Ba12PdPt5 (space group C2/m, #12)
functional: r2SCAN+rVV10
states at the Fermi level: 0.47 per eV per atom

Cs3BaPb2Cl9 (space group P-3m1, #164)
functional: r2SCAN+rVV10
electrons per atom (filled shells, Cs 5p): 6.0
band centre from the valence band top (filled shells, Cs 5p): -7.60 eV
electrons per atom (filled shells, Ba 5p): 6.0
band centre from the valence band top (filled shells, Ba 5p): -11.48 eV
electrons per atom (filled shells, Pb 6s): 2.0
band centre from the valence band top (filled shells, Pb 6s): -6.05 eV

Pd3Pt4Sn (space group Pmma, #51)
functional: r2SCAN
width of hyperbolic range: 0.00 eV
mean interband ε2 from 800 to 2500 nm: 53

TiCo2Ni6 (space group C2/m, #12)
functional: r2SCAN
nearest neighbours (Co–Ni): 2.43 Å
nearest neighbours (Ni–Ni): 2.46 Å
nearest neighbours (Ti–Ni): 2.51 Å

HfRuIrTl (space group F-43m)
functional: PET-OMAD-S (machine-learned potential)
bulk modulus: 203 GPa

Ba2LaNbO6 (space group C2/m, #12), Zr replacing La
functional: r2SCAN with HSE06 band edges
remark: further charges may be stable
zero phonon line (electron capture at charge +2): 3.54 eV
relaxation energy (electron capture at charge +2): 0.44 eV
mean phonon energy (electron capture at charge +2): 55 meV
emission peak if radiative (electron capture at charge +2): 3.11 eV

Li2MgSiSe4 (space group I-4)
functional: PET-MAD-S 1.6 (machine-learned potential)
volume: 24 Å³/atom

Fm-3m Au(110) on R-3m KYS2(10-14)
functional: r2SCAN+rVV10 with HSE06 band edges
remark: this method failed a lab check: a barrier's change between two metals on one substrate
electron barrier: 1.08 eV
hole barrier: 2.17 eV

HfZrRh2Sb2 (space group R3m, #160), evaluated at temperature T = 300 K
functional: r2SCAN
lattice thermal conductivity: 14 W/(m K)
isotopically pure lattice thermal conductivity: 14 W/(m K)
lattice thermal conductivity in 100 nm grains: 8.2 W/(m K)
lattice thermal diffusivity: 7.3 mm²/s
isochoric heat capacity: 1.91 MJ/(m³ K)
heat capacity weighted anharmonic linewidth percent of frequency: 0.37

gamma-TiAl (space group P4/mmm, #123)
functional: r2SCAN+rVV10
density of states within about 0.2 eV of the Fermi level: 0.804 states/eV per atom
mean Fermi velocity: 4.055 10⁵ m/s

melt-quenched amorphous (HfO2)0.605(SiO2)0.314(Sc2O3)0.081
functional: r2SCAN+rVV10
remark: a learned potential made the glass
electronic dielectric constant: 3.63
static dielectric constant: 13.8

ErHS (space group P-6m2), temperature: 300, grain: 20
functional: HSE06
lattice thermal conductivity along c at 300 K by the Boltzmann equation in HSE06: 20.95 W/(m K)

Y4PdPtN4 (space group Cmmm, #65)
functional: PET-OMat-S (machine-learned potential)
formation energy: -1.5 eV/atom

FePdTeO6 (space group C2, #5)
functional: r2SCAN+U
distance to the next valence band of its spin: 0.04 eV

chalcopyrite MgSiAs2
functional: r2SCAN+rVV10
volume: 23 Å³/atom

Hg2Cd4SeTe5 (space group P3m1, #156)
functional: MACE-MPA-0 (machine-learned potential)
remark: without LO-TO splitting
highest zone-center phonon frequency: 165 cm-1

4H-SiC (space group P6_3mc, #186)
functional: r2SCAN
volume: 10 Å³/atom
expt.: SiC (24-layer polytype, R3m): volume 10.37 Å³/atom (diffraction)

Nb4SiC2S (space group P-6m2, #187)
functional: r2SCAN
interband ε2 (0.5 eV): 70
interband ε2 (0.75 eV): 40
interband ε2 (1 eV): 39
interband ε2 (1.25 eV): 49
interband ε2 (1.5 eV): 38
interband ε2 (2 eV): 19

Fm-3m PbTe(110) on R-3c Al2O3(01-12), fit 3
functional: r2SCAN+rVV10
work of separation: 0.577 J/m²
shortest distance across: 2.53 Å
interface dipole: -0.135 eV

NaAsS2 (space group C2/c, #15)
functional: PBEsol
lowest optical phonon at the zone centre (negative if imaginary): 61.95 cm⁻¹

Pb2Cl3F (space group C2/m)
functional: r2SCAN+rVV10
mean Bader charge (Pb): 1.40 e
mean Bader charge (Cl): -0.66 e
mean Bader charge (F): -0.82 e

BaSrPb (space group Pnma)
functional: r2SCAN
mean Bader charge (Ba): 1.15 e
mean Bader charge (Sr): 1.25 e
mean Bader charge (Pb): -2.40 e

Ti2GeO6 (space group Ibam, #72), conduction electrons
functional: r2SCAN + SOC
Seebeck coefficient at 900 K (doping 1e+18 per cm³): -829 μV/K
Seebeck coefficient at 900 K (doping 1e+19 per cm³): -631 μV/K
Seebeck coefficient at 900 K (doping 1e+20 per cm³): -433 μV/K
Seebeck coefficient at 900 K (doping 1e+21 per cm³): -240 μV/K

Ni7Al (space group Fm-3m, #225)
functional: PBEsol
elastic constant C44: 142.4 GPa
largest spin moment on one atom: 0.475 μB
Poisson's ratio (Hill average): 0.303
longitudinal speed of sound in a polycrystal: 6.387 km/s
transverse speed of sound in a polycrystal: 3.393 km/s
elastic Debye temperature: 512.8 K